| Crystal | Space group | System | experiment | Theory | Remark | Result |
|---|---|---|---|---|---|---|
| trigonal SiO2(01-11)/Bi12GeO20(100) interface | - | - | - | r²SCAN+rVV10 | - | shortest interatomic distance across the interface 1.63 Å |
| BaNd2FeS5 | I4/mcm | - | - | r2SCAN | - | elastic shear modulus 37.9 GPa; Young's modulus 95.7 GPa; Poisson's coefficient ν 0.26; mass per unit volume 5.07 g/cc; bulk modulus B 66.7 GPa; Ranganathan–Ostoja-Starzewski anisotropy index 0.05 |
| C9H17NO6 | P21 | neutral hydrogen vacancy, Wyckoff position 2a at (0.38, 0.03, 0.48), H-rich limit | - | r²SCAN+rVV10 | - | unrelaxed E_form 2.03 eV; ΔM_net 1 μB |
| CaGa2P2 | P63/mmc | - | - | r²SCAN+SOC | The undoped crystal's own electrons and holes change the coefficient by 10 μV/K or more up to 10¹⁸ per cm³ at 600 K and up to 10¹⁹ at 900 K, and the second set's often at heavier doping and lower temperature too. Those values hang on the gap, and on giving electrons and holes the same relaxation time. r2SCAN usually makes a gap too narrow. HSE06 gives these bands a gap of 0.76 eV | intrinsic σ/τ at 300 K 0.00040 ×10¹⁸ per Ω m s; intrinsic σ/τ at 600 K 0.089 ×10¹⁸ per Ω m s; intrinsic σ/τ at 900 K 0.67 ×10¹⁸ per Ω m s |
| Mg3Au12Ga | P4/mmm | - | - | r2SCAN | - | density of electronic states at εF 0.30 per eV per atom |
| YPtAs(10-10) surface | P63/mmc | 0.5 Y (out of 2 Y) termination above Pt (out of PtAs), As (out of PtAs), 1.5 Y (out of 2 Y) and PtAs | - | r2SCAN | - | surface formation energy 1.5 J/m^2 |
| PbO2 | I4/m | uniaxial [110] strain of -4.5% | - | r2SCAN | - | lowest Γ-point phonon frequency excluding acoustic modes (imaginary reported as negative) 46.16 cm-1 |
| Bi4Au2O9 | P-421c | - | Bi4Au2O9 (Pbca): volume = 15.05 Å³/atom (diffraction) | r2SCAN | - | mean atomic volume 15 Å^3/atom |
| Sr2YScS4 | P2/m | - | - | r2SCAN | - | ΔEf -2.3 eV per atom |
| Ca5FeO6 | C2/m | 600 K | - | r²SCAN+U | - | intragranular κ_lat along the a axis (grain size 100 nm) 2.7 W/(m·K); grain-interior phonon thermal conductivity parallel to b at 100 nm grain size 2.4 W/(m·K); phonon thermal conductivity in the c direction inside one 100 nm grain 2.7 W/(m·K) |
| AgZnCo2F8 | Cmmm | - | - | r²SCAN+U | - | linear pressure coefficient of Eg 7.5 meV/GPa; theoretical dE_g/d ln V -0.83 eV; theoretical derivative of the smallest direct gap with respect to ln V -0.84 eV; volume dependence of the magnetic moment, ∂ln m/∂ln V 0.04; bulk modulus B 111 GPa |
| non-crystalline La20Al20O60 | - | fluorine interstitial, site-to-site average | - | r2SCAN | the same calculation in HSE06 failed its lab check; a learned potential made the glass | (0/-) level relative to the valence band maximum 0.36 eV |
| MgAgGa2 | I4/mmm | - | - | r2SCAN | metallic, and in good metals electrons carry most of the heat | ratio of bulk to shear moduli (K/G) 4.24; longitudinal sound velocity 3.69 km/s; transverse speed of sound 1.56 km/s; average sound velocity 1.77 km/s; θ_Debye 202 K; glass limit of κ_lat 0.56 W/(m·K) |
| C6H11NO3 | P21 | - | - | r²SCAN+SOC | - | SOC-induced valence-band spin splitting 0.00 meV; energy separation of the spin-split conduction bands 0.00 meV |
| NiRhCu2 | P4mm | - | - | r2SCAN | - | number of 3d electrons per nickel atom in filled states 8.8; barycentre of the filled part of the Ni 3d band referenced to the Fermi energy -2.06 eV; number of 4d electrons per rhodium atom in filled states 8.3; barycentre of the filled part of the Rh 4d band referenced to the Fermi energy -2.98 eV; number of 3d electrons per copper atom in filled states 9.8; barycentre of the filled part of the Cu 3d band referenced to the Fermi energy -2.85 eV |
| K7PbBi2B15O30 | R32 | - | - | r2SCAN | - | ΔE_hull 19 meV per atom; cohesive energy 5.88 eV per atom; mass per unit volume 3.24 g/cc; ΔHf (incl. SOC) -2.369 eV per atom |
| MgZnMnSiO6 | Cmce | - | - | r²SCAN+U | - | hole eff. mass (a direction) 12 m_e; mh* along c 17 m_e; mh* (∥ b) 20 m_e |
| Rb3CrBr6 | R-3c | - | - | r²SCAN+U+rVV10 | - | Curie temperature TC 1.1 K; T_ord (mean field) 1.6 K; ΘCW 1.6 K; total magnon bandwidth W_mag 0.53 meV |
| C16H14N4 | P-1 | - | - | r²SCAN+rVV10 shifted to the HSE06 gap | - | index of refraction at 29° to the a-axis for a wavelength of 589 nm 1.70; refractive index at 589 nm in a direction 43° from the b axis 1.91; RI at 589 nm (8° from the c axis) 2.29 |
| Ta8W | I4/mmm | - | - | r2SCAN | - | absorption cross section per particle volume (C_abs/V) for a small sphere immersed in water, 400 to 700 nm 17 μm²/μm³; absorption cross section per particle volume (C_abs/V) for a small sphere immersed in water, 700 to 1350 nm 4.9 μm²/μm³ |
| C10H8CuN2O6V2 | P-1 | - | - | r²SCAN+rVV10 | - | conduction-band effective mass 28.00 m_e |
| BaHf2F10 | C2/c | - | - | r2SCAN | - | theoretical minimum direct energy gap 7.53 eV; theoretical band gap including spin-orbit coupling 7.50 eV |
| ordered Ga0.5Al0.5As0.5P0.5 | R3m | temperature: 300 | - | Boltzmann equation in the hybrid HSE06 | - | direction-averaged lattice thermal conductivity κ_lat at 300 K from the HSE06 phonon BTE 50.99 W/(m·K); lattice thermal conductivity along the least conductive direction at 300 K (BTE, HSE06) 46.88 W/(m·K); κL,max/κL,min at 300 K (HSE06, BTE) 1.13; mode-averaged relative phonon linewidth ⟨Γ/ω⟩ (HSE06 + BTE, 300 K) 0.46 %; ratio of coherences' conductivity κC to total lattice thermal conductivity at 300 K (Boltzmann equation, HSE06) 0.15 % |
| Li2AcRhH8 | P-3m1 | - | - | r2SCAN | - | bulk modulus B 52 GPa |